Calculations on CaAg₂NiF₆ in #59 with r²SCAN+U yield a mean combined spin moment of each Ni atom and the polarization it induces of 2 μB.
Calculations on RbLiTlCl3 in P21/m with r²SCAN+rVV10 yield a Li–Cl nearest-neighbor distance of 2.29 Å, a Tl–Cl nearest-neighbor distance of 2.93 Å and a Rb–Cl nearest-neighbor distance of 3.21 Å.
With r2SCAN, we obtain for MgTiNi₂ in #123 a heat of formation of -0.31 eV atom⁻¹.
With r²SCAN+rVV10, we obtain for CsAcSnS₃ in #11 a me* (DOS) of 1.5 m_e, a conduction-band effective DOS at 300 K of 4.6e+19 per cm³, a CB1–CB2 separation of 1.01 eV, an effective mass (holes) of 1.1 m_e, a hole DOS mass mdh of 4.9 m_e and a VB effective density of states at 300 K of 2.7e+20 per cm³.
Calculations on Sc₆Pt₁₃In₄ in #229 with r2SCAN yield a CIELAB lightness L* of 78, a redness (a*) of -2, a b* of -2 and a metric chroma C*ab of 3.
With r2SCAN, we obtain for Y₃Pd₃Zn₈ in #71 a bare conduction-electron plasma energy Ep of 4.08 eV, a minimum unscreened ħω_p over polarizations of 3.22 eV, a lowest plasmon energy ħω_pl of 13.08 eV, a plasmonic FOM (−Re ε/Im ε) at 633 nm of 0.68, a solar absorptance of an opaque sample of 32 % and a visible light transmittance of a 10 nm film of 28 %.
With r2SCAN, we obtain for K₃WO₄F in #215 an electron effective mass m* of 0.63 m_e.
With r²SCAN+U, we obtain for Cs₂ZnMnF₆ in #225 a max. atomic-sphere spin moment ms of 4.33 μB.
With HSE06, we obtain for CsRbZn₂Bi₂ in #99 a computed energy band gap of 0.00 eV.
Calculations on HgWO₄ in #15 (for T = 300 K) with r2SCAN yield a cubic force at classical thermal amplitudes (% of harmonic) of 15, a Γ_4ph as a percentage of Γ_total for heat-carrying phonons of 15 and a Wigner coherence term as a percentage of total κL of 6.
Calculations on La3PtZn3 in Imm2 with r2SCAN yield a mean atoms-in-molecules (AIM) charge on La of 1.26 e, a mean atoms-in-molecules (AIM) charge on Pt of -1.55 e and a mean atoms-in-molecules (AIM) charge on Zn of -0.74 e.
Calculations on hexagonal Y₃Ge₅ in #190 with r2SCAN yield a n(Y 4d) per atom summed over filled states of 2.2, an yttrium 4d band centre (filled states only, Fermi level at zero) of -2.44 eV, a n(Ge 4s) per atom summed over filled states of 1.4, a germanium 4s band centre (filled states only, Fermi level at zero) of -8.69 eV, a n(Ge 4p) per atom summed over filled states of 2.8 and a germanium 4p band centre (filled states only, Fermi level at zero) of -3.14 eV.
With r2SCAN, we obtain for Mg₆AlSn in #123 (remark: metallic, and in good metals electrons carry most of the heat) a κel at 300 K from the Wiedemann–Franz relation of 94 W m⁻¹ K⁻¹, a bulk-to-shear modulus ratio of 1.71, a P-wave velocity VP of 5.49 km/s, a vt of 3.14 km/s, an average acoustic velocity of 3.49 km/s, a Debye temperature (ΘD) of 374 K and a minimum lattice thermal conductivity κ_min of 0.85 W m⁻¹ K⁻¹.
Calculations on Zr3GeO8 in I-42m with r2SCAN yield a volume of 11.0 Å³ per atom. When it is measured, the volume is 10.91 Å³/atom (diffraction).
Calculations on LiCu₂VO₄ in #121 (temperature: 300) with Boltzmann equation in PET-MAD, on a structure that the potential relaxed and DFT didn't yield an average phonon linewidth-to-frequency ratio at 300 K from the Boltzmann transport equation with a machine-learned interatomic potential of 47.99 %.
With r2SCAN, we obtain for B2 ScIr in Pm-3m a resistivity ρ at 300 K of 3.2 μΩ·cm.
With r2SCAN, we obtain for La₃RhIn₅ in #189 an elastic shear modulus of 36.8 GPa, a Young's modulus of 92.6 GPa, a ν of 0.26, a theoretical density of 7.53 g/cm^3, a modulus of hydrostatic compression of 63.6 GPa and an A^U of 0.33.
With r²SCAN+rVV10, we obtain for Sr₁₀Bi₄O₃ in #139 a bare conduction-electron plasma energy Ep of 2.22 eV, a minimum unscreened ħω_p over polarizations of 0.96 eV, a lowest plasmon energy ħω_pl of 1.46 eV, a width of the transparency window above the plasmon of 0.00 eV, a solar absorptance of an opaque sample of 68 % and a visible light transmittance of a 10 nm film of 75 %.
With r2SCAN, we obtain for a Zn–vacancy defect pair (Zn_Ga–Va_Ga) in GaSb an E(d = 6.13 Å) − E(nearest pair) for q = -4 (lowest found) of -0.19 eV.
With HSE06, we obtain for a B–Be defect pair (B_N–Be_B) in h-BN (remark: B_N–Be_B(+3) may not be converged; B_N–Be_B(+1) may not be converged) a (+/3+) CTL above the VBM of 1.22 eV and a (+/3+) CTL below the CBM of 4.33 eV.
Calculations on RuMo₂Se₄ in #2 with r2SCAN yield a second-order elastic constant C11 of 131 GPa, a second-order elastic constant C12 of 9.6 GPa, a second-order elastic constant C13 of 7.2 GPa, a second-order elastic constant C22 of 132 GPa, a second-order elastic constant C23 of 4.5 GPa and a second-order elastic constant C33 of 126 GPa.
Calculations on a Ti₂AlN(0001)/CoSi₂(110) stack, lattice match 3 with r²SCAN+rVV10 yield an interfacial work of separation of 4.91 J m-2, a d_min (film–substrate) of 2.29 Å and a contact potential difference (CPD) of -0.105 eV.
With QSGW, we obtain for In2Se3 in P63mc a computed energy band gap of 1.16 eV. In experiments on In2Se3 (alpha (3R), rhombohedral layered, R3m), the band gap is 1.25 eV (300 K, scanning tunnelling spectroscopy).
Calculations on Ni₄Cu₃Al in #25 with r2SCAN yield a DOS within ~0.4 eV of EF of 0.753 states/eV per atom.